Simulation summary

DFT-r2SCAN run on SrIrAl4Si2 in P4/mmm finished: states at the Fermi level = 0.22 per eV per atom
r²SCAN+rVV10 run on non-crystalline Ag10Ge17S73 (remark: a learned potential made the glass) finished: density = 3.16 g/cm³
r²SCAN+U run on ErCrTeO6 in P-31c, trigonal, for T = 300 K finished: frequency below which heat is carried (50%) = 70 cm-1, frequency below which heat is carried (90%) = 206 cm-1
revTPSS run on FeO (iron monoxide) in Fm-3m, cubic finished: spin moment of Fe = 3.35 μB; vs experiment: ordered moment = 4.03 μB (for Fe, for the composition Fe₀.₉₉O, at 8 K, by neutron diffraction, on a powder)
DFT-r2SCAN run on V5Pt in Cmmm, orthorhombic finished: density = 9.285 g/cm³, mean distance to the nearest neighbour = 2.559 Å, lattice constant a = 4.224 Å, lattice constant b = 9.029 Å, lattice constant c = 4.218 Å, mean distance from Pt to its 8 nearest neighbours = 2.618 Å
DFT-r2SCAN run on Ti2FeH2 in I4/mmm, tetragonal finished: density of states within about 0.2 eV of the Fermi level = 0.235 states/eV per atom
DFT-r2SCAN run on Li2LaNpO2Te2 in P4mm, tetragonal finished: largest spin moment within a sphere = 3.37 μB
rVV10+U run on ErPtP in F-43m, cubic finished: elastic constant C44 = 17.13 GPa, largest spin moment on one atom = 3.014 μB, Poisson's ratio (Hill average) = 0.416, longitudinal speed of sound in a polycrystal = 3.573 km/s, transverse speed of sound in a polycrystal = 1.354 km/s, elastic Debye temperature = 165.5 K
DFT-r2SCAN run on Hg2SSe in I-42d, (110) surface, 12.7 Å film finished: surface electron affinity = 5.01 eV
DFT-r2SCAN run on CaAgPdF6 in C2/c, monoclinic finished: formation energy = -2.29 eV/atom
DFT-r2SCAN run on PuNiGa in P-62m, hexagonal finished: sizes of spin moments (with spin-orbit coupling, Pu) = 4.39 μB
DFT-r2SCAN run on Hf3Ti7Ga3Sb3 in P-62m finished: interband ε2 (0.5 eV) = 50, interband ε2 (0.75 eV) = 32, interband ε2 (1 eV) = 32, interband ε2 (1.25 eV) = 29, interband ε2 (1.5 eV) = 27, interband ε2 (2 eV) = 22
DFT-r2SCAN run on Lu2Mo3O12 (lutetium molybdate) in P-421m, tetragonal finished: field gradient Vzz (Lu) = -13.0 ×10²¹ V/m², field gradient's asymmetry (Lu) = 0.07, quadrupole coupling size (Lu) = 1094 MHz, highest NQR line (Lu) = 234 MHz
DFT-r2SCAN run on EuSi (europium monosilicide) in Cmcm, orthorhombic finished: formation energy = -0.68 eV/atom
r²SCAN+rVV10 run on CsLaCdTe3 in Cmcm, orthorhombic finished: rms displacement at 298 K (Cd, a) = 0.131 Å, rms displacement at 298 K (Cd, b) = 0.158 Å, rms displacement at 298 K (Cd, c) = 0.124 Å, rms displacement at 298 K (Te, a) = 0.118 Å, rms displacement at 298 K (Te, b) = 0.135 Å, rms displacement at 298 K (Te, c) = 0.126 Å
DFT-r2SCAN run on MgZr2S4 in P2/m, monoclinic finished: interband ε2 (3 eV) = 4.3, interband ε2 (5 eV) = 5.9